Calculated properties

formula & space group & case & theory & remark & result & experiment \\
\hline
BiTe2Br4 & No. 2 & atomically thin sheet, layer count 1 & HSE06+D3 & - & cleavage energy Ecl 0.21 J/m^2 & - \\
diamond cubic silicon & - & substitutional indium adjacent to substitutional bismuth & DFT-r2SCAN & - & E(d = 3.85 Å) − E(nearest pair) for q = 0 (lowest found) 0.34 eV; E(d = 4.52 Å) − E(nearest pair) for q = 0 (lowest found) 0.30 eV; E(d = 5.45 Å) − E(nearest pair) for q = 0 (lowest found) 0.38 eV & - \\
Ni3PdIn4 & No. 229 & - & DFT-r2SCAN & - & incompressibility 135 GPa & - \\
Cm2(CN2)3 & No. 12 & - & DFT-r2SCAN & - & heat of formation -0.82 eV atom⁻¹ & - \\
Ge3SSe2Te3 & P3m1 & - & N12 & doubtful: it includes the strain energy of another functional's geometry & heat of formation -0.01 eV atom⁻¹ & - \\
Ca2RhF8 & No. 12 & - & DFT-r2SCAN & - & E_hull 0.0 meV/atom; cohesive energy (E_coh) 4.62 eV atom⁻¹; ρ_calc 3.77 g/cm3 & - \\
Bi2Cu4S5 & No. 166 & - & DFT-r2SCAN & - & bismuth 6s occupation number per atom 2.0; Bi 6s-band center vs. EF (occupied states) -11.18 eV; bismuth 6p occupation number per atom 2.4; copper 3d occupation number per atom 9.6; Cu 3d-band center vs. EF (occupied states) -2.37 eV; sulfur 3p occupation number per atom 4.8 & - \\
Mg5HgO6 & P4/mmm & - & DFT-PBEsol & - & mean density of states in a window of roughly ±0.4 eV centred on EF 0.033 states/eV per atom; Hill shear modulus 70.92 GPa; Young's modulus (Voigt–Reuss–Hill average) 182.5 GPa; elastic stiffness coefficient c11 290.0 GPa; elastic stiffness coefficient c12 86.63 GPa; elastic stiffness coefficient c13 93.95 GPa & - \\
CaIn2As2 & R-3m & (10-11) surface, ending in half a plane of Ca over As, from the bulk band edges & DFT-HSE06 & - & surface electron affinity χ 2.62 eV & - \\
CaZrO3 & Cmcm & electrons & r2SCAN with spin–orbit coupling & - & (PF/τ)_max (300 K) 4.7 ×10¹⁰ W/(m K² s); (PF/τ)_max (600 K) 18 ×10¹⁰ W/(m K² s); (PF/τ)_max (900 K) 35 ×10¹⁰ W/(m K² s) & - \\
amorphous 97.4HfO2·2.6Nb2O5 & - & - & r2SCAN+rVV10 & a learned potential made the glass; this method failed its lab check; its conductivities tend to be low & κAF at 300 K 0.887 W/(m K); thermal diffusivity (300 K) 0.343 mm²/s & - \\
LaInS3 & No. 62 & temperature: 600 K & DFT-r2SCAN & - & median heat-carrier MFP 7.5 nm; median speed of heat-carrying phonons 2.4 km s⁻¹; median phonon lifetime (heat-carrying modes) 2.9 ps & - \\
delta1-molybdenum mononitride & - & under +1.2% shear between [11-20] and [0001] & PBEsol+DMFT & - & calculated Eg 0.00 eV & unstrained MoN (P63mc): band gap = 0 eV (a metal, no gap) \\
Ca(SCN)2·2H2O & Pnma & - & r2SCAN+rVV10 & - & ⟨q_Bader⟩(Ca) 1.65 e; ⟨q_Bader⟩(C) 0.58 e; ⟨q_Bader⟩(O) -1.26 e; ⟨q_Bader⟩(N) -1.44 e; ⟨q_Bader⟩(H) 0.61 e; ⟨q_Bader⟩(S) 0.08 e & - \\
Ag2SnSbSe4 & No. 139 & - & r2SCAN+rVV10 & - & L* 80; CIE a* -1; colour coordinate b* 4; CIELAB chroma C* 4 & - \\
ZnRuO4 & No. 13 & - & DFT-r2SCAN & - & mean Bader basin volume V_Bader of Zn 8.5 Å3; mean Bader basin volume V_Bader of Ru 9.5 Å3; mean Bader basin volume V_Bader of O 11.4 Å3 & - \\
La2MoO5 & No. 83 & - & DFT-r2SCAN & - & incompressibility 140 GPa & - \\
BaSrCuGeSi2 & No. 69 & - & DFT-r2SCAN & - & EPC constant λ 0.15; relative contribution of the three lowest phonon branches to λ 8 %; superconducting Tc 0.00 K; anisotropic superconducting transition temperature 0.00 K; phonon-enhanced Sommerfeld coefficient 2.3 mJ/(K² mol of formula units); N_↑(EF) + N_↓(EF) 0.14 per eV per atom & - \\
InAl3N4 & No. 8 & (11-1) slab & DFT-r2SCAN & - & surface energy per unit area 1.94 J/m^2 & - \\
KSnSb & No. 186 & - & r2SCAN+rVV10 shifted to the HSE06 gap & - & n⊥c (λ = 589 nm) 4.83; c-axis refractive index at 589 nm 3.41 & - \\
magnesium tin nitride & No. 122 & nitrogen interstitial & r2SCAN with HSE06 band edges & - & zero-phonon line for electron capture in charge state +2 1.59 eV; lattice reorganization energy λ (e⁻ capture, initial q = +2) 0.78 eV; average phonon energy for electron capture in charge state +2 136 meV & - \\
niobium oxyphosphate & No. 33 & - & DFT-r2SCAN & - & 44 component of the elastic stiffness tensor in Voigt notation 80.5 GPa; 55 component of the elastic stiffness tensor in Voigt notation 46.0 GPa; 66 component of the elastic stiffness tensor in Voigt notation 35.9 GPa & - \\
LiHfFeAs & F-43m & - & r2SCAN+rVV10 & - & incompressibility 156 GPa & - \\
magnetite (iron(II,III) oxide) & No. 227 & - & HSE06+D3 & D3 may have made this false & calculated Eg 0.78 eV & - \\